Calculated properties

Heusler TiFe2Ge
functional: HSE06
calculated Eg^dir: 1.79 eV

monoclinic MnSb2S4
functional: r²SCAN
mass density: 4.10 g/cm3
energy above the convex hull of competing phases: 3 meV atom⁻¹
cohesive energy: 3.41 eV per atom
observed: MnSb2S4 (Pnma): density = 4.512 g/cm³ (single crystal, 295 K, X-ray density, single-crystal X-ray diffraction)

GaN, under biaxial strain of -3% in the (0001) plane
functional: SCAN
cell volume per atom: 10.9 A^3/atom
observed: unstrained GaN (P63mc): volume = 11.52 Å³/atom (diffraction)

BeNi6W (P4/mmm)
functional: r²SCAN
ΔEf: -0.12 eV per atom

MoCdMg2O6 (R3), gap: HSE06, wavelength: 589, thickness: 500
functional: an independent-particle absorption spectrum (r²SCAN, shifted to HSE06's gap)
calculated energy of the absorption threshold above the fundamental gap: 0.11 eV
spread in the absorption edge across light polarizations: 0.00 eV
α at λ = 589 nm: 0.00 per μm
theoretical maximum solar cell efficiency for a film 500 nm thick: 0.9 %
index of refraction at 589 nm: 2.37
589 nm birefringence: 0.040

FeGe2 (Fm-3m)
functional: r²SCAN
calculated band gap Eg: 0.00 eV
observed: FeGe2 (I4/mcm): band gap = 0 eV (metallic, no gap)

Rb2O2 (Immm)
functional: r²SCAN+rVV10
ΔEf: -1.19 eV per atom
observed: formation enthalpy = -118.1 kcal/mol

MnAgLiS2 (Fdd2)
functional: r²SCAN
mass density: 4.05 g/cm3
energy above the convex hull of competing phases: 41 meV atom⁻¹
cohesive energy: 3.62 eV per atom